Computed values

* LaSrAsS in R3m: r2SCAN+rVV10 electron effective mass in the ab plane 0.38 mₑ, conduction-band effective mass along c 0.36 mₑ
* FeCu₂GeS₄ in Pmn2₁: r²SCAN maximum sphere-projected spin moment 3.21 Bohr magnetons, energy of the most stable non-altermagnetic spin configuration with respect to the most stable altermagnetic one -6.6 meV per magnetic atom [lab value: FeCu2GeS4 (I-42m): ordered moment = 3.5 μB (for Fe, 4.2 K, powder neutron diffraction)]
* AuBaSF in Cmme, gold vacancy, in the growth environment that most promotes this defect: r2SCAN with HSE06 band edges formation energy for EF in the middle of the band gap -0.21 eV
* BiNdO₂Te in P2₁/m: MACE-MPA-0 (machine-learned potential) lowest Γ-point phonon frequency excluding acoustic modes (imaginary reported as negative) 55.54 cm^-1
* V₄C₃ in Cmmm, (201) surface plane, outermost layer V₄C₃, subsurface V₄C₃: r²SCAN Δz of surface C (positive away from the slab center) 0.11 Å
* perovskite CoNaF₃: r2SCAN+U antiferromagnetic transition temperature 77 K, mean-field ordering temperature 109 K, ΘCW -113 K, width of the magnon spectrum 19 meV, maximum magnon propagation speed 7.3 km s⁻¹, lowest spin-wave speed c_min 5.8 km s⁻¹ [lab value: Néel temperature = 74 K (neutron diffraction), Curie-Weiss temperature = -207 K]
* Si2(CN2)N2 in Aea2: r²SCAN (remark: signs depend on the cell's orientation) electronic contribution to the Pockels coefficient r33 0.17 pm/V, electronic contribution to the Pockels coefficient r42 -0.33 pm/V, electronic contribution to the Pockels coefficient r23 -0.22 pm/V, electronic contribution to the Pockels coefficient r51 -0.24 pm/V, electronic contribution to the Pockels coefficient r13 -0.25 pm/V
* Zn₆PtRh₅ in Cmmm: r²SCAN C44 112 GPa, C55 112 GPa, C66 54.7 GPa
* bcc Rb, (110) surface plane, outermost layer Rb, subsurface Rb: r²SCAN γ_surf 0.1 J/m2
* CrB-type VB: r²SCAN a-axis plasma energy 3.5 eV, plasma frequency along the b axis 4.5 eV, plasma energy along the c axis 4.4 eV
* Fe₂DySiC in Cmcm: r²SCAN (remark: 4f moments left out) volume scaling exponent of the magnetic moment 1.71, bulk modulus of elasticity 143 GPa
* In₂O₃ in C2/m: HSE lowest Γ-point phonon frequency excluding acoustic modes (imaginary reported as negative) 59.41 cm^-1